DFT results

1. manganese monotelluride (P6₃/mmc): hybrid DFT (HSE06) (remark: not the ground state) theoretical electronic band gap 0.00 eV; vs experiment: band gap = 1.3 eV (roughly, an indirect gap, at liquid-helium temperature, on a bulk sample)
2. PdIrSb (P2₁/m): DFT (r2SCAN) mean atomic volume 17.7 Å³ per atom
3. SbS₂ (C2/m): optB86b-vdW sliding barrier ΔE_slide 3.19 meV/Å², energy barrier for interlayer sliding at the more resistant gap if two exist 3.19 meV/Å²
4. La₂NaSb₂Se₂I (P4/nmm), (001) face: r2SCAN+rVV10 surface energy 0.20 J/m²
5. Ir₂Co₁₃ (P-1): DFT (r2SCAN) total DOS at the Fermi energy calculated with SOC 0.71 per eV per atom, spin-orbit-corrected cohesive energy E_coh 4.84 eV/atom
6. FrClO₄ (P4₂/nmc): hybrid DFT (HSE06) theoretical Eg^dir 7.30 eV, theoretical band gap with SOC 7.29 eV, theoretical spin-orbit-corrected direct band-gap energy 7.31 eV
7. MnFeAl (P4/nmm): DFT (r2SCAN) shear modulus 58 GPa, Young's modulus (Y) 147 GPa
8. AgRuTi₄ (P4/mmm): DFT (r2SCAN) imaginary part of the interband dielectric function at 0.5 eV 61, imaginary part of the interband dielectric function at 0.75 eV 43, imaginary part of the interband dielectric function at 1 eV 25, imaginary part of the interband dielectric function at 1.25 eV 33, imaginary part of the interband dielectric function at 1.5 eV 36, imaginary part of the interband dielectric function at 2 eV 32
9. theta-CuAl₂: PBEsol+D3(BJ) (remark: doubtful: it includes the strain energy of another functional's geometry) heat of formation -0.16 eV/atom; vs experiment: formation enthalpy = -9.75 kcal/mol, or -0.141 eV/atom (298 K)
10. WP₄ (C2/c): WC (remark: doubtful: it includes the strain energy of another functional's geometry) heat of formation -0.32 eV/atom
11. Sb₂Se₂Te (R3m), +0.5% strain applied along the [0001] axis: r2SCAN0 (remark: doubtful: the step to a band edge, which was taken from another method's bands, may not hold here) theoretical electronic band gap 0.89 eV
12. AgPdY (Cmcm): DFT (r2SCAN) mean atomic volume 20.4 Å³ per atom